DFT results

Within GGA-PBEsol, CoO2H (space group Pnnm) is found to have an average volume per atom of 6.7 Å³ per atom. As measured, CoO2H (P63/mmc) has a volume of 7.77 Å³/atom (diffraction). cubic CaZrO3 (space group Pm-3m) (under 6 GPa) was studied in GGA-PBEsol, where its average volume per atom equals 13.3 Å³ per atom. Measurements on CaZrO3 (Pm-3m) at ambient pressure find a volume of 12.99 Å³/atom (diffraction). Within DFT-LDA, SrCu2Se2 (space group I4/mmm) is found to have an average volume per atom of 18.8 Å³ per atom. ordered In0.5Al0.5N (space group R3m) ((0001) plane strained biaxially by +0.8%) was studied in PET-OMAD-S (machine-learned potential), where its average volume per atom equals 13.1 Å³ per atom. Within RPBE, IrRhAl2 (space group P4/mmm) (2:2 superlattice) is found to have an average volume per atom of 13.8 Å³ per atom. hcp Mg (space group P63/mmc) was studied in GGA-PBEsol, where its average volume per atom equals 22.5 Å³ per atom. Measurements on Mg (P63/mmc) find a volume of 23.79 Å³/atom (diffraction). Within PET-OMat-S (machine-learned potential), niccolite (NiAs) ((11-20) plane strained biaxially by +1%) is found to have an average volume per atom of 14.5 Å³ per atom. When unstrained NiAs (P63/mmc) is measured, the volume is 14.07 Å³/atom (diffraction). Within r2SCAN+U, Cs3VCl2F4 (space group P4/mmm) is found to have an average volume per atom of 23.7 Å³ per atom. TlSbO3 (space group Fd-3m) was studied in r2SCAN meta-GGA, where its average volume per atom equals 14.9 Å³ per atom. When TlSbO3 (P6322) is measured, the volume is 17.40 Å³/atom (diffraction). Within PET-OMAD-S (machine-learned potential), Cu3Ir (space group Pm-3m) is found to have an average volume per atom of 12.1 Å³ per atom. Within r2SCAN meta-GGA, Mg6PtO8 (space group Pmmm) is found to have an average volume per atom of 10.1 Å³ per atom. LiPt2Zn (space group R3m) was studied in r2SCAN meta-GGA, where its average volume per atom equals 14.2 Å³ per atom. NaIn2Te4 (space group I422) was studied in r2SCAN+rVV10, where its average volume per atom equals 33.8 Å³ per atom. hexagonal diamond Si (space group P63/mmc) (-3% biaxial strain in the (10-10) plane) was studied in PET-OMat-S (machine-learned potential), where its average volume per atom equals 19.5 Å³ per atom. Experiment gives unstrained Si (Fd-3m) a volume of 20.02 Å³/atom (diffraction). Within r2SCAN meta-GGA, CaMg4Hg (space group Cmcm) is found to have an average volume per atom of 25.1 Å³ per atom. Within GGA-PBEsol, Na2GeS3 (space group Cmc21) is found to have an average volume per atom of 24.8 Å³ per atom. Within r2SCAN meta-GGA, YbAuBi (space group P63mc) is found to have an average volume per atom of 25.9 Å³ per atom. Measurements on YbAuBi (F-43m) find a volume of 26.74 Å³/atom (diffraction). ScPt2Ga (space group Fm-3m) was studied in GGA-PBEsol, where its average volume per atom equals 15.8 Å³ per atom. Within r2SCAN meta-GGA, MnCo4Cd (space group F-43m) is found to have an average volume per atom of 13.0 Å³ per atom. TiPdSb (space group F-43m) was studied in r2SCAN meta-GGA, where its average volume per atom equals 20.1 Å³ per atom. Within GGA-PBEsol, NiAs-type IrSn ((0001) plane strained biaxially by +0.8%) is found to have an average volume per atom of 19.4 Å³ per atom. In the lab, unstrained IrSn (P63/mmc) shows a volume of 19.05 Å³/atom (diffraction). CsCrSe2 (space group R-3m) was studied in r2SCAN+rVV10, where its average volume per atom equals 25.9 Å³ per atom. LaMgSiAs (space group P-3m1) was studied in GGA-PBEsol, where its average volume per atom equals 22.6 Å³ per atom. Within GGA-PBEsol, Li3Pt2H3 (space group I4/mmm) is found to have an average volume per atom of 9.6 Å³ per atom.